Simulation summary

[DFT-PBEsol] ordered SrTe0.25S0.75 (Pm-3m): average electron effective mass = 0.37 m₀
[rVV10] Bi3SbTe6 (Cm), atomically thin sheet, 1-layer: average electron effective mass = 0.09 m₀
[DFT (LDA)] ordered Mg0.5Zn0.5Se (R3m): average electron effective mass = 0.13 m₀
[DFT-PBEsol] sodium iodide (NaI) (Fm-3m), at a pressure of 1.5 GPa: average electron effective mass = 0.25 m₀
[r2SCAN+D4] alpha-germanium monotelluride: average electron effective mass = 0.20 m₀
[r2SCAN+rVV10] TlCrSn2Se6 (P-31m): average electron effective mass = 0.70 m₀
[DFT-PBE] matlockite-type BaFI (P4/nmm): average electron effective mass = 0.53 m₀
[PBE+D3(BJ)] zinc-blende InP (F-43m), +2.4% uniaxial strain along [111], other dimensions held: average electron effective mass = 0.04 m₀ [measured: unstrained InP (F-43m): electron mass 0.077 m_e (at Γ)]
[GLLB-SC] Sc2GaN3 (I4/mmm): average electron effective mass = 0.37 m₀
[GFN1-xTB (tight binding)] NaCl-type silver(I) chloride, at a pressure of 2 GPa: average electron effective mass = 0.70 m₀ [measured: AgCl (Fm-3m) at ambient pressure: electron mass 0.431 m_e (polaron mass, low temperature, cyclotron resonance)]
[DFT-PBEsol] B2AsSb (R3m), -1.5% strain applied along the [0001] axis: average electron effective mass = 0.30 m₀
[revPBE] GaBNP (P3m1), -1.5% (0001) biaxial strain: average electron effective mass = 0.24 m₀
[r2SCAN+D4] AgCuI2 (I-42d): average electron effective mass = 0.20 m₀
[DFT-PBEsol] LaNbO4 (Cmmm), at 1.5 GPa: average electron effective mass = 0.76 m₀
[r2SCAN+D4] BiCdO2I (Cmcm): average electron effective mass = 0.53 m₀
[DFT-PBEsol] NaInS2 (R-3m): average electron effective mass = 0.40 m₀
[AM05] wurtzite ZnO (P63mc), +2% biaxial strain in the (0001) plane: average electron effective mass = 0.14 m₀ [measured: unstrained ZnO (P63mc): electron mass 0.3 m_e]
[DFT-PBEsol] ordered SrHf0.5Zr0.5O3 (Fm-3m): average electron effective mass = 0.48 m₀
[DFT-r2SCAN] GeMoO4 (I41/a): average electron effective mass = 0.96 m₀
[DFT-PBE] Sn3PbF8 (Pm-3m): average electron effective mass = 0.67 m₀
[DFT (LDA)] fluorite CdF2 (Fm-3m), +1.6% biaxial strain in the (001) plane: average electron effective mass = 0.36 m₀ [measured: unstrained CdF2 (Fm-3m): electron mass 0.4 m_e]
[DFT-PBE] alpha-Zr2N2S: average electron effective mass = 0.43 m₀
[PBE+D3(BJ)] Na2HgO2 (I4/mmm), -1.5% (001) biaxial strain (remark: doubtful): average electron effective mass = 0.55 m₀
[DFT-PBE] alpha-lithia, -2% (001) biaxial strain: average electron effective mass = 0.56 m₀
[DFT-PBEsol] AgAuS (Cmcm), +1.5% (001) biaxial strain, out-of-plane dimension fixed: average electron effective mass = 0.11 m₀
[DFT-PBE] Y4O4TeSe (Cmmm) (remark: doubtful): average electron effective mass = 2.68 m₀
[DFT-r2SCAN] YGaN2 (P-4m2): average electron effective mass = 0.23 m₀
[r2SCAN+rVV10] BaPbHf2O6 (Pmm2): average electron effective mass = 0.88 m₀
[DFT-PBE] Mg3S2Se (P-3m1): average electron effective mass = 0.32 m₀
[DFT-r2SCAN] K2Te (Fm-3m), +1% uniaxial strain along [001]: average electron effective mass = 0.32 m₀
[PBE+D3] zinc-blende ZnS, -1% strain applied along the [110] axis: average electron effective mass = 0.18 m₀ [measured: unstrained ZnS (zincblende, F-43m): electron mass 0.34 m_e (average mass at zone centre)]
[DFT-PBE] HgZn2SSe2 (I-4m2): average electron effective mass = 0.05 m₀